DFT results

1. Bi3ScS6 in P21/m: r2SCAN + SOC (remark: The undoped crystal's own electrons and holes change the coefficient by 10 μV/K or more up to 10¹⁹ per cm³ at 900 K, and the second set's often at heavier doping and lower temperature too. Those values hang on the gap, and on giving electrons and holes the same relaxation time. r2SCAN usually makes a gap too narrow. HSE06 gives these bands a gap of 1.07 eV) thermopower of the undoped material at 600 K assuming DOS-proportional scattering -296 μV/K, thermopower of the undoped material at 900 K assuming DOS-proportional scattering -200 μV/K
2. ClCsNO$_4$Tc in P2$_1$2$_1$2$_1$, #19: HSE06 hybrid DFT theoretical band-gap energy 4.2 eV
3. Ag$_3$S$_2$SbSe$_2$ in C2, #5, $\mathrm{N_{S}}$ center: r2SCAN+rVV10 with HSE06 band edges (+1/-1) charge transition level above the VBM 0.41 eV, (+1/-1) charge transition level below the CBM 0.67 eV
4. AuCo on amorphous SiO2: r2SCAN with HSE06 band edges (remark: a learned potential made the glass; doubtful) hole Schottky barrier 4.43 eV
5. F$_2$GeO$_4$V$_2$ in Pnma, #62: r2SCAN+U C11 214 GPa, C12 82.7 GPa, C13 99.1 GPa, C22 177 GPa, C23 73.7 GPa, C33 166 GPa
6. La$_2$Ni$_8$P in Amm2, #38: r2SCAN meta-GGA La 5d PDOS at E$_F$ (states/eV/La atom) 0.34, La 4f PDOS at E$_F$ (states/eV/La atom) 0.045, Ni 3d PDOS at E$_F$ (states/eV/Ni atom) 0.64, P 3p PDOS at E$_F$ (states/eV/P atom) 0.30
7. Cd$_2$HgTe$_3$ in Imm2, #44: MACE-MPA-0 (machine-learned potential) average volume per atom 37 Å3/atom
8. RhSi$_6$Sr in P4/mmm, #123: HSE06 hybrid DFT theoretical band-gap energy 0.0 eV
9. As$_3$Ga$_7$N$_2$P$_2$ in R3m, #160, shear strain of +2.4% between the [0001] and [1$\bar{1}$00] directions: r2SCAN meta-GGA strain energy 1.594 meV/atom, shearing stress (τ) 1.156 GPa
10. LuRbSe$_4$ in P4/nbm, #125: r2SCAN+rVV10 average volume per atom 27 Å3/atom
11. HgMgSe$_4$Zn$_2$ in P3m1, #156: TASK harmonic mean of the directional hole effective masses 0.426 m₀
12. La$_6$S$_{14}$Ti$_3$ in P3, #143: r2SCAN meta-GGA elastic shear modulus 28.7 GPa, tensile modulus 74.7 GPa, transverse contraction ratio 0.30, density 4.31 g/cm³, B 62.5 GPa, elastic anisotropy index Aᵁ 0.38
13. Pt$_2$Se$_6$Ti in P$\bar{3}$m1, #164, pressurized to 8 GPa: PBEsol+DMFT largest long-lived d-shell local moment in the paramagnetic state 0.155 μB, largest equal-time local magnetic moment of any d shell 1.495 μB, quasiparticle mass renormalisation 1.130
14. Na$_2$O$_5$Te$_2$ in C2/c, #15: r2SCAN meta-GGA average electron effective mass 1.60 m₀
15. CoO$_2$ in C2/m, #12: r2SCAN+U+rVV10 theoretical band-gap energy 1.4 eV
16. CuC$_3$NH$_4$I in P$\bar{1}$, #2, $\mathrm{v_{N}}$ center: r2SCAN+rVV10 with HSE06 band edges 0–0 transition energy for hole capture starting from charge state -1 1.27 eV, relaxation energy for hole capture in charge state -1 0.22 eV, E$_{em}$ (radiative h⁺ capture, initial charge -1) 1.05 eV
17. In$_2$Ir$_3$SnY$_3$ in Amm2, #38: r2SCAN meta-GGA distance between the nearest iridium and tin atoms 2.70 Å, distance between the nearest iridium and indium atoms 2.78 Å, distance between the nearest yttrium and iridium atoms 2.98 Å
18. B$_2$BaO$_6$Pb$_2$ in P$\bar{3}$, #147: r2SCAN+rVV10 Ba 5p orbital occupancy per atom 5.9, centroid of the occupied Ba 5p PDOS (E$_{VBM}$ = 0) -10.16 eV, Pb 6s orbital occupancy per atom 1.7, centroid of the occupied Pb 6s PDOS (E$_{VBM}$ = 0) -5.50 eV, Pb 6p orbital occupancy per atom 1.2, centroid of the occupied Pb 6p PDOS (E$_{VBM}$ = 0) -2.64 eV
19. AgAs$_2$In$_3$Te$_2$ in P$\bar{4}$m2, #115, shear strain of +0.75% between the [001] and [100] directions: r2SCAN meta-GGA strain energy 0.112 meV/atom, shearing stress (τ) 0.163 GPa
20. BaCmCl5 in C2/c: r2SCAN+rVV10 electron effective mass m$_e$* at 11° to [10$\bar{1}$] 43 m₀
21. C$_6$MoSi$_5$ in P3m1, #156, $\mathrm{v_{Si}}^{0}$ center (site 1 of 5), simulation box of 48 atoms: SCAN+rVV10 density of electronic states g(E) within roughly 0.4 eV on either side of the Fermi level 0.189 states/eV per atom
22. Au3In2 in P-3m1: r2SCAN meta-GGA (remark: has imaginary modes) wavenumber of the most imaginary phonon mode -24 cm⁻¹, upper limit of the phonon spectrum 155 cm⁻¹
23. As$_2$S$_6$Sn$_3$ in P$\bar{3}$, #147: r2SCAN+rVV10 E_above_hull 156 meV/atom, cohesive energy 3.45 eV/atom, density 4.23 g/cm³, formation energy with SOC -0.263 eV/atom
24. BiCa$_2$O$_6$V in Cmc2$_1$, #36: a hybrid's calculation of manganese's light (HSE06 ΔSCF on r2SCAN+U's structure, scaled to measurement) Mn²⁺ emission energy 1.86 eV